According to r2SCAN+rVV10, a monoclinic Cd$_{5}$O$_{2}$(PO$_{4}$)$_{2}$(10$\bar{2}$) slab (space group P2$_{1}$/c) has a surface energy of 1.1 J/m2.
At the PET-MAD-S 1.6 (machine-learned potential) level, hexagonal PtAg (space group P6$_{3}$/mmc) shows a volume of 16 Å³/atom.
According to DFT-HSE06, a random alloy of GdTi0.375Sc0.625O3 (space group Pnma) has a computed band gap of 2.4 eV.
At the r2SCAN+rVV10 level, orthorhombic Sc$_{4}$SbTe$_{3}$ (space group Cmmm) shows a volume of 25 Å³/atom.
At the DFT-HSE06 level, orthorhombic CsNa$_{2}$Bi (space group Pmmn) (at 6 gigapascals) shows a density of 5.807 g/cm³, a mean distance to the nearest neighbour of 3.301 Å, a shortest distance from Cs to its first shell of neighbours of 3.302 Å, a longest distance from Cs to its first shell of neighbours of 5.392 Å and a change in volume of -32.98 %.
At the DFT-r2SCAN level, tetragonal La$_{2}$YGa$_{2}$ (space group P4/mbm) shows an electrons per atom (filled shells, Ga 4s) of 1.2, a band centre from the Fermi level (filled shells, Ga 4s) of -5.67 eV, an electrons per atom (filled shells, Ga 4p) of 2.3 and a band centre from the Fermi level (filled shells, Ga 4p) of -1.17 eV.
In experiments on CdTe (F-43m), the surface electron affinity is 4.28 eV. At the r2SCAN+rVV10 level, a zinc-blende cadmium(II) telluride(110) slab (CdTe-terminated, with CdTe beneath, from the bulk band edges) shows a surface electron affinity of 4.3 eV.
At the r2SCAN+rVV10 level, monoclinic C$_{10}$H$_{18}$BrNO$_{4}$S (space group P2$_{1}$) shows an elastic constant (C46) of 0.3 GPa.
At the r2SCAN+rVV10 level, Cs8CmO6 (space group P-1) shows a site moments (Cm) of 5.61 μB.
According to DFT-r2SCAN, YFe6Zn6 (space group Immm) has a formation energy of 0.0 eV/atom.
According to HSE03, the (11-20) surface of CdHgTe2 (space group P3m1) (9.2 Å film) (remark: doubtful: it includes the strain energy of another functional's geometry) has a surface energy of 0.1 J/m2.
Measurements on CuP4O11 (P-1) find a volume of 12.28 Å³/atom (diffraction). According to r2SCAN+U, triclinic copper(II) ultraphosphate (space group P$\bar{1}$) has a volume of 12 Å³/atom.
According to DFT-r2SCAN, tetragonal Sc$_{9}$MgIn$_{2}$ (space group P4/mmm) has an elastic constant (C11) of 97.2 GPa, an elastic constant (C12) of 42.9 GPa, an elastic constant (C13) of 41.4 GPa, an elastic constant (C33) of 100 GPa, an elastic constant (C44) of 49.1 GPa and an elastic constant (C66) of 51.3 GPa.
At the DFT-r2SCAN level, triclinic Mg$_{4}$ZrN$_{4}$ (space group P$\bar{1}$) shows an electrons per atom (filled shells, Zr 4d) of 2.3, a band centre from the valence band top (filled shells, Zr 4d) of -2.47 eV, an electrons per atom (filled shells, N 2p) of 4.7 and a band centre from the valence band top (filled shells, N 2p) of -1.78 eV.
According to MACE-MPA-0 (machine-learned potential), tetragonal BaPbO3 (space group I4/mcm) (+2% biaxial strain in the (100) plane) has an energy relative to the unstrained cell of 7.118 meV/atom and a mean in-plane stress, positive in tension of 3.368 GPa.
According to r2SCAN+U, tetragonal Ti$_{15}$SiO$_{32}$ (space group I$\bar{4}$m2) has a volume of 11 Å³/atom.